Computed values

* rhombohedral YC6 in R-3m: r²SCAN+SOC mean atomic volume 10.2 Å3/atom
* Nb2Ru3 in I4/mmm: MACE-MPA-0 (machine-learned potential) mean atomic volume 15.9 Å3/atom
* orthorhombic Cu2SiS3 in Cmc2_1: PBEsol mean atomic volume 17.1 Å3/atom
* rhombohedral BaRhCuZn in R3m: r2SCAN mean atomic volume 22.6 Å3/atom
* Cs2ThI2Br4 in I4/mmm: r²SCAN+rVV10 mean atomic volume 41.4 Å3/atom
* triclinic Y2Te3 in P-1: r²SCAN+rVV10 mean atomic volume 35.0 Å3/atom
* cubic MgZrFe4 in F-43m: PBEsol mean atomic volume 13.2 Å3/atom
* orthorhombic CdSr2RhO5 in Immm, (001) biaxial strain, ε = -0.75%: r2SCAN mean atomic volume 14.0 Å3/atom
* monoclinic TlSmSiSe4 in P2_1/m: r²SCAN+rVV10 mean atomic volume 27.3 Å3/atom
* tetragonal Pd7AgSb2 in I4/mmm: r2SCAN mean atomic volume 17.7 Å3/atom
* MoN in P63/mmc, -0.75% uniaxial strain along [0001]: HSE12 mean atomic volume 9.7 Å3/atom [measured: unstrained MoN (P63mc): volume = 10.01 Å³/atom (diffraction)]
* tetragonal CrPt6In in P4/mmm: MACE-MPA-0 (machine-learned potential) mean atomic volume 15.8 Å3/atom